Computed values

A (11-20) slab of ordered AlP0.5As0.5 in P3m1 (t_film = 7.9 Å) was studied in PBE, where its valence band maximum below the vacuum level equals 5.66 eV. A two-dimensional (2D) nanosheet of ZrSnS4 in P2/m (1-layer) was studied in PBE+D3(BJ), where its valence band maximum below the vacuum level equals 6.54 eV. A (0 1 0) slab of MgCd2S3 in Imm2 (t_film = 18.4 Å) was studied in PBE, where its valence band maximum below the vacuum level equals 6.32 eV. The (100) surface of SrPbZrTiO6 in I-4 (11.4 Å film) was studied in HSE06, where its valence band maximum below the vacuum level equals 6.61 eV. A (0 1 0) slab of AlNbO4 in Pnc2 (t_film = 11.5 Å) was studied in HSEsol, where its valence band maximum below the vacuum level equals 8.41 eV. A (1 0 0) slab of SrI2 in Pnma (t_film = 12.6 Å) was studied in HSE06@PBE, where its valence band maximum below the vacuum level equals 6.94 eV. Within HSE06, a (1 0 0) slab of ordered Si0.5Sn0.5 in Imm2 (film thickness: 8.4 Å, termination: H) is found to have a valence band maximum below the vacuum level of 4.90 eV. Within LDA, a two-dimensional (2D) nanosheet of InTe (double layer, interlayer rotation 180°, Te–Te eclipsed across the interface) is found to have a valence band maximum below the vacuum level of 5.37 eV. Within r2SCAN+D3(BJ), a two-dimensional (2D) nanosheet of 24H-CdI2 (layer count 4) is found to have a valence band maximum below the vacuum level of 6.60 eV. Within HSE03, a (0 1 0) slab of In2GaAs2Sb in Imm2 (t_film = 13.1 Å) is found to have a valence band maximum below the vacuum level of 4.83 eV. Within HSE06@PBE, a (11-20) slab of LiBiO3 in R-3c (t_film = 10.9 Å) is found to have a valence band maximum below the vacuum level of 8.70 eV. The (11-20) surface of BaAlGeH in P3m1 was studied in r2SCAN+rVV10, where its valence band maximum below the vacuum level equals 3.75 eV. Within PBE+D3(BJ), a sheet of YOI in P4/nmm (1 layer) is found to have a valence band maximum below the vacuum level of 6.24 eV. Within PBEsol, the (11-20) surface of CdZnO2 in P3m1 (6.8 Å film) is found to have a valence band maximum below the vacuum level of 5.88 eV. Within PBE, a two-dimensional (2D) nanosheet of Mg2SnBr6 is found to have a valence band maximum below the vacuum level of 6.41 eV. Within PBE+D3(BJ), a two-dimensional (2D) nanosheet of TaWS4 in Cm (1-layer) is found to have a valence band maximum below the vacuum level of 5.74 eV. The (11-20) surface of Ga3As2Sb in P3m1 (4.1 Å film) was studied in RPBE, where its valence band maximum below the vacuum level equals 4.91 eV. Within LDA, the (100) surface of In2AlAs2Sb in Imm2 (8.5 Å film) is found to have a valence band maximum below the vacuum level of 5.04 eV. The (100) surface of Pb5SeTe4 in C2/m (19.8 Å film) was studied in PBE, where its valence band maximum below the vacuum level equals 4.81 eV. A (001)-oriented film of TiO2 (thickness of about 9 Å, with substitution of the outermost O by S) was studied in PBEsol, where its valence band maximum below the vacuum level equals 7.18 eV. Within r2SCAN, a (1 0 1) slab of LiSr2CuO4 in I4/mmm is found to have a valence band maximum below the vacuum level of 3.37 eV. The (110) surface of rock-salt SrTe in Fm-3m (4.7 Å film) was studied in vdW-DF, where its valence band maximum below the vacuum level equals 4.44 eV. Within r2SCAN, the (010) surface of MgGeP2 in Pna21 (16.3 Å film) is found to have a valence band maximum below the vacuum level of 5.65 eV. Within r2SCAN+rVV10, a (0 0 1) slab of PtIrCl7F in C2 is found to have a valence band maximum below the vacuum level of 7.55 eV. Within PBE+D3, the (111) surface of Cu2O in Pn-3m (9.8 Å film) is found to have a valence band maximum below the vacuum level of 4.76 eV. When it is measured, the surface ionisation energy is 5.62 eV (cuprite, simple cubic, (111) face, 300 K, photoemission with 6 eV laser light). Within LDA, the (11-20) surface of In2Ga3P5 in R3m (7.9 Å film) is found to have a valence band maximum below the vacuum level of 5.42 eV. A (1 0 0) slab of Sr2ZrTiO6 in I4/m (t_film = 8.5 Å) was studied in PBE, where its valence band maximum below the vacuum level equals 5.95 eV. Within WC, a (0 1 0) slab of Ga3Al2P4As in Cm (t_film = 5.8 Å) is found to have a valence band maximum below the vacuum level of 5.46 eV. A (11-20) slab of ScCuTe2 in P3m1 (t_film = 6.4 Å) was studied in PBE, where its valence band maximum below the vacuum level equals 4.88 eV. Within r2SCAN+rVV10, a (10-14) slab of Ag2TaSbO6 in R-3 is found to have a valence band maximum below the vacuum level of 5.95 eV.